r²SCAN+rVV10 gives Pb3O2(CO3) [Pnma] a mean atomic volume of 16 Å^3/atom. In experiments on Pb3O2(CO3) (Pnma), the volume is 16.12 Å³/atom (diffraction).
DFT (r2SCAN) predicts that Hf4Fe2Sn5 [P2/m] has a second-order elastic constant C44 of 44.4 GPa, a second-order elastic constant C55 of 47.0 GPa, a second-order elastic constant C66 of 44.8 GPa, a second-order elastic constant C15 of -11.2 GPa, a second-order elastic constant C25 of 10.9 GPa and a second-order elastic constant C35 of -1.2 GPa.